rock-salt ZnO in Fm-3m by GGA-PBEsol => shear modulus (VRH average) 69.21 GPa, Hill Young's modulus E_H 184.8 GPa, stiffness matrix element C11 257.4 GPa, stiffness matrix element C12 151.9 GPa, stiffness matrix element C44 83.03 GPa; vs lab value: ZnO (P63mc): shear modulus 45.5 GPa (single crystal, 298 K); ZnO (wurtzite, P63mc): Young's modulus 126 GPa (single crystal, average computed from measured stiffnesses)
perovskite KMgF₃ in Pm3̄m by GGA-PBEsol => shear modulus (VRH average) 47.93 GPa, Hill Young's modulus E_H 118.4 GPa, stiffness matrix element C11 141.7 GPa, stiffness matrix element C12 40.97 GPa, stiffness matrix element C44 46.36 GPa; vs lab value: shear modulus 48.8 GPa, C11 138.5 GPa (298 K, ultrasonic pulse superposition), C12 44.1 GPa (298 K, ultrasonic pulse superposition), C44 50 GPa (298 K, ultrasonic pulse superposition)
half-Heusler YPtBi by PET-OMAD-S (machine-learned potential) => shear modulus (VRH average) 45.01 GPa, Hill Young's modulus E_H 115.9 GPa, stiffness matrix element C11 147.2 GPa, stiffness matrix element C12 63.10 GPa, stiffness matrix element C44 47.09 GPa, Poisson's ratio from the Hill-averaged bulk and shear moduli 0.288
β-HgS in F-43m, at 1 GPa by GGA-PBEsol => shear modulus (VRH average) 15.01 GPa, Hill Young's modulus E_H 41.83 GPa, stiffness matrix element C11 75.39 GPa, stiffness matrix element C12 60.03 GPa, stiffness matrix element C44 23.46 GPa, Poisson's ratio from the Hill-averaged bulk and shear moduli 0.393; vs lab value: HgS (cubic, F-43m) at ambient pressure: C12 62.2 GPa, C44 26.4 GPa; HgS (β, F-43m) at ambient pressure: C11 81.3 GPa (300 K)